HSE06+D3 run on P2Te3 (P21/c) finished: theoretical least direct gap = 1.27 eV, density = 5.60 g/cm³, energy above competing phases = 135 meV/atom
HSE06 run on K3LiU2Se6 (C2/m) finished: theoretical least direct gap = 2.13 eV
r2SCAN run on ordered Sc0.8In0.2N (R-3m) finished: theoretical least direct gap = 0.81 eV
HSE06 run on potassium tetratitanate (C2/m) finished: theoretical least direct gap = 4.88 eV, theoretical band gap with spin-orbit coupling = 4.81 eV [lab value: band gap 3.54 eV (optical absorption edge)]